{"compound": "NiAs-type IrSn", "method": "HISS", "lowest optical-branch frequency at the BZ center (negative for an imaginary mode) [cm⁻¹]": 110.9}
{"compound": "hexagonal Sc4AuAlC2", "space_group": "#187", "method": "r2SCAN meta-GGA", "ρλ along the worst axis [×10⁻¹⁶ Ω m²]": 113, "spin polarization P of the electric current [%]": -12}
{"compound": "rhombohedral Rb4NaAt5", "space_group": "#166", "method": "r²SCAN+rVV10", "first-neighbor distance r(Na–At) [Å]": 3.41, "first-neighbor distance r(Rb–At) [Å]": 3.71}
{"compound": "monoclinic SnSe3", "space_group": "#11", "system": "hole carriers", "method": "r²SCAN with spin–orbit coupling", "remark": "The undoped crystal's own electrons and holes change the coefficient by 10 μV/K or more up to 10²⁰ per cm³ at 300 K, up to 10²⁰ at 600 K and up to 10²¹ at 900 K, and the second set's often at heavier doping and lower temperature too. Those values hang on the overlap, and on giving electrons and holes the same relaxation time. r2SCAN can close a real gap. HSE06 gives these bands no gap", "peak relaxation-time-normalized power factor at 300 K [×10¹⁰ W/(m K² s)]": 3.1, "peak relaxation-time-normalized power factor at 600 K [×10¹⁰ W/(m K² s)]": 8.3, "peak relaxation-time-normalized power factor at 900 K [×10¹⁰ W/(m K² s)]": 10}
{"compound": "monoclinic CaO2", "space_group": "#15", "system": "substitutional F on the O site (F(O))", "method": "HSE06 hybrid DFT", "donor level (+1/0) above Ev [eV]": 0.97, "donor level (+1/0) below Ec [eV]": 4.20, "acceptor level (0/-1) above Ev [eV]": 1.55, "acceptor level (0/-1) below Ec [eV]": 3.62}
{"compound": "monoclinic Lu2C3N6", "space_group": "#12", "method": "RS-DDH", "calculated Eg [eV]": 4.16}
{"compound": "tetragonal CsLiCl2", "space_group": "#129", "method": "r²SCAN+rVV10", "first-neighbor distance r(Li–Cl) [Å]": 2.33, "first-neighbor distance r(Cs–Cl) [Å]": 3.44}
{"compound": "claudetite I (As2O3)", "system": "hole carriers", "method": "r²SCAN with spin–orbit coupling", "S (600 K, doping 1e+18 cm⁻³) [μV/K]": 766, "S (600 K, doping 1e+19 cm⁻³) [μV/K]": 567, "S (600 K, doping 1e+20 cm⁻³) [μV/K]": 370, "S (600 K, doping 1e+21 cm⁻³) [μV/K]": 180}
{"compound": "tetragonal Mo6Co", "space_group": "#139", "method": "DFT (PBEsol)", "net magnetization [Bohr magnetons per atom]": 0.23}
{"compound": "tetragonal Fe5Co3PdNi", "space_group": "#99", "method": "DFT (PBEsol)", "average volume per atom [A^3/atom]": 11.4}
{"compound": "Rb4AcPa3O12", "space_group": "Im-3m", "method": "r2SCAN meta-GGA", "unscreened Drude plasma frequency ħω_p [eV]": 2.38, "lowest bulk plasmon energy [eV]": 1.26, "transparency bandwidth above the plasmon resonance [eV]": 0.47, "solar absorptance αs (opaque) [%]": 76, "visible light transmittance of a 10 nm film [%]": 96, "average interband ε₂ between 800 and 2500 nm": 0.96}
{"compound": "Sr2SnTe2S2", "space_group": "P21/m", "system": "holes", "method": "HSE06 with spin–orbit coupling", "S (900 K, doping 1e+18 cm⁻³) [μV/K]": 439, "S (900 K, doping 1e+19 cm⁻³) [μV/K]": 366, "S (900 K, doping 1e+20 cm⁻³) [μV/K]": 185, "S (900 K, doping 1e+21 cm⁻³) [μV/K]": 54}
{"compound": "trigonal TlPt2Se3", "space_group": "#164", "system": "substitutional F on the Se site (F(Se)), in the growth that favours it most", "method": "r²SCAN with HSE06 band edges", "defect formation energy of the +1 charge state for EF at the valence band edge [eV]": 1.26, "defect formation energy of the 0 charge state for EF at the valence band edge [eV]": 1.56, "defect formation energy of the -1 charge state for EF at the valence band edge [eV]": 2.29}
{"compound": "tetragonal Au5Ag", "space_group": "#123", "system": "neutral C at an interstitial site (C(i)), 24-atom cell, Ag-rich", "method": "MACE-MPA-0 (machine-learned potential)", "E_form [eV]": 4.20}
{"compound": "defect chalcopyrite CdGa2Se4", "space_group": "I-4", "system": "electrons", "method": "r²SCAN with spin–orbit coupling", "(S²σ/τ)_max at T = 900 K subject to abs(S) ≥ 100 μV/K [×10¹⁰ W/(m K² s)]": 8.2}
{"compound": "P42/mnm MgF2(100) on Fm-3m MgO(100)", "method": "r²SCAN+rVV10", "work of separation (WoS) [J m⁻²]": 0.929, "shortest film–substrate distance [Å]": 1.98, "interfacial dipole energy [eV]": 0.443}
{"compound": "monoclinic NiCo2Se4", "method": "r2SCAN meta-GGA", "ρ [g/cm^3]": 7.145, "average nearest-neighbor distance [Å]": 2.377, "cell length a [Å]": 12.12, "cell length b [Å]": 3.536, "c lattice constant [Å]": 6.111, "conventional unit-cell parameter β [degrees]": 119.0}
{"compound": "NaCuO", "space_group": "I4/mmm", "method": "r2SCAN meta-GGA", "effective mass of electrons in the (001) plane [m0]": 0.54, "electron effective mass along the c axis [m0]": 2.3}
{"compound": "trigonal Cu5Al3", "space_group": "#156", "method": "HISS", "average volume per atom [A^3/atom]": 13.4}
{"compound": "Ca2CoRu3Si4", "space_group": "P-4m2", "system": "99Ru Mössbauer spectrum", "method": "r2SCAN meta-GGA", "mean IS (vs. metallic Ru) [mm/s]": -0.26}
{"compound": "cubic GaW4S8", "space_group": "#216", "method": "r2SCAN meta-GGA", "density of states at the Fermi level with spin-orbit coupling [per eV per atom]": 0.56}
{"compound": "Pb3Zn4S3Te4", "space_group": "R3m", "method": "PET-OMat-S (machine-learned potential)", "average volume per atom [A^3/atom]": 31.3}
{"compound": "tetragonal MgHg2ZnTe4", "space_group": "#115", "method": "DFT (PBEsol)", "average volume per atom [A^3/atom]": 32.4}
{"compound": "YIr2B2", "space_group": "Fddd", "method": "r2SCAN meta-GGA", "ωp [eV]": 4.18, "RMS Fermi velocity [×10⁵ m/s]": 4.83, "ρ0 × λ [×10⁻¹⁶ Ω m²]": 15.1, "smallest intraband plasma frequency [eV]": 3.41, "maximum plasma energy ħω_p [eV]": 5.20, "best-axis ρλ [×10⁻¹⁶ Ω m²]": 9.52}
{"compound": "CrB(010) deposited on InN(10-10)", "method": "r²SCAN+rVV10", "shortest film–substrate distance [Å]": 1.90, "interfacial dipole energy [eV]": -0.25}
{"compound": "trigonal Ta2Ru7Co", "space_group": "#156", "method": "DFT (PBEsol)", "formation energy [eV/atom]": 0.07}
{"compound": "CuAuS4", "space_group": "P2/c", "method": "r²SCAN with spin–orbit coupling", "remark": "The undoped crystal's own electrons and holes change the coefficient by 10 μV/K or more up to 10¹⁸ per cm³ at 300 K, up to 10¹⁹ at 600 K and up to 10²⁰ at 900 K, and the second set's often at heavier doping and lower temperature too. Those values, of which some even have their sign reversed, hang on the gap, and on giving electrons and holes the same relaxation time. r2SCAN usually makes a gap too narrow. HSE06 gives these bands a gap of 0.71 eV", "Seebeck coefficient S of the undoped material in its most conductive direction at 300 K [μV/K]": -196, "Seebeck coefficient S of the undoped material in its most conductive direction at 600 K [μV/K]": -95, "Seebeck coefficient S of the undoped material in its most conductive direction at 900 K [μV/K]": -35, "intrinsic Seebeck coefficient along the second most conductive axis at 300 K [μV/K]": 89, "intrinsic Seebeck coefficient along the second most conductive axis at 600 K [μV/K]": -34, "intrinsic Seebeck coefficient along the second most conductive axis at 900 K [μV/K]": -41}
{"compound": "AuF2", "space_group": "Immm", "method": "r²SCAN+rVV10", "mean phonon frequency ⟨ω⟩ for Au atoms [cm⁻¹]": 106, "mean phonon frequency ⟨ω⟩ for F atoms [cm⁻¹]": 267}
{"compound": "zhangpeishanite (BaClF)", "method": "DFT (PBEsol)", "average volume per atom [A^3/atom]": 22.5, "measured": "volume 23.25 Å³/atom (diffraction)"}
{"compound": "Ni2PbO4", "space_group": "Fd-3m", "method": "r²SCAN+rVV10", "average DOS within approximately ±0.4 eV of the Fermi level [states/eV per atom]": 0.228, "near-EF spin polarization [%]": 63.86, "maximum local spin moment [Bohr magnetons]": 1.634}
{"compound": "monoclinic CuUO4", "space_group": "#14", "method": "r²SCAN+U", "maximum integrated spin magnetization within an atomic sphere [Bohr magnetons]": 0.69, "ΔE (lowest non-altermagnetic order minus lowest altermagnetic order) [meV per magnetic atom]": -2.1}
{"compound": "Sc2TeS2", "space_group": "Immm", "system": "(010) surface, ending in Sc2TeS2 over Sc2TeS2, from the bulk band edges", "method": "HSE06 hybrid DFT", "surface ionization energy [eV]": 5.67}